K2NiO10P2W (space group P4_12_12) by r2SCAN+U -> site moments (Ni) 1.73 μB
RbLiCu2(SO4)2(OH)·H2O (space group Cm) by r2SCAN meta-GGA -> site moments (Cu) 0.39 μB
CoNi5Pt2 (space group I4/mmm) by r2SCAN meta-GGA -> site moments (Co) 2.16 μB, site moments (Pt) 0.26 μB
CsMgVBr6 (space group C2) by r2SCAN+U+rVV10 -> site moments (V) 1.85 μB
HfZn2Zr2 (space group P4/mbm) by r2SCAN meta-GGA -> site moments (Hf) 0.24 μB, site moments (Zr) 0.09 μB
AgCuO4Pt (space group Imma) by r2SCAN+U -> site moments (Ag) -0.16 μB, site moments (Cu) 0.54 μB, site moments (Pt) -0.14 μB
CuMg30O32Zn (space group Pmmm) by r2SCAN+U -> site moments (Cu) 0.72 μB
Cu4FeLi3O8 (space group C2/m) by r2SCAN+U -> site moments (Fe) 3.99 μB
Ba2MgNbO6 (space group Fm-3m) by r2SCAN meta-GGA -> site moments (Nb) -0.04 μB, site moments (O) 0.17 μB
Li3Mg2O6U (space group C2/m) by r2SCAN+U -> site moments (U) 0.88 μB
NiPt (space group C2/m) by r2SCAN meta-GGA -> site moments (Ni) 0.95 μB, site moments (Pt) 0.39 μB [experiment: Ni0.5Pt0.5 (alloy, Fm-3m): ordered moment = 0.28 μB (for Ni, magnetic diffuse neutron scattering), ordered moment = 0.17 μB (for Pt, magnetic diffuse neutron scattering)]
FeMnSe4 (space group C2/m) by r2SCAN+rVV10 -> site moments (Mn) 3.27 μB
Sc6Sn2Ge (space group P-62m) by r2SCAN meta-GGA -> site moments (Sn) -0.06 μB, site moments (Ge) -0.08 μB
CeLi3Se8U3 (space group R-3m) by r2SCAN+rVV10 -> site moments (Ce) 0.90 μB, site moments (U) 2.45 μB
Co2La3Sn7 (space group Cmmm) by r2SCAN meta-GGA -> site moments (Co) 0.71 μB